Computed values

## NbO2 (niobium dioxide) [P21/c]
r2SCAN results
highest phonon frequency: 770 cm-1
mean phonon frequency: 365 cm-1
Debye temperature of the mean phonon frequency: 701 K
widest phonon gap: 76 cm-1
zero point energy: 68.0 meV/atom
isochoric specific heat at 298 K: 0.456 J/(g K)
experimental value: NbO2 (I41/a): Debye temperature 591 K (single crystal, 295 K, from elastic constants, ultrasonic pulse transit times)

## Ni3B7O13I [F-43c]
r2SCAN+U results
highest phonon frequency: 1279 cm-1
mean phonon frequency: 611 cm-1
Debye temperature of the mean phonon frequency: 1171 K
widest phonon gap: 9 cm-1
zero point energy: 113.6 meV/atom
isochoric specific heat at 298 K: 0.554 J/(g K)

## TcCl4 (technetium tetrachloride) [Pbca]
r2SCAN+rVV10 results
highest phonon frequency: 410 cm-1
mean phonon frequency: 196 cm-1
Debye temperature of the mean phonon frequency: 375 K
widest phonon gap: 50 cm-1
zero point energy: 36.4 meV/atom
isochoric specific heat at 298 K: 0.474 J/(g K)

## Sr3Al2As4 [C2/c]
r2SCAN+rVV10 results
highest phonon frequency: 357 cm-1
mean phonon frequency: 165 cm-1
Debye temperature of the mean phonon frequency: 317 K
widest phonon gap: 60 cm-1
zero point energy: 30.7 meV/atom
isochoric specific heat at 298 K: 0.341 J/(g K)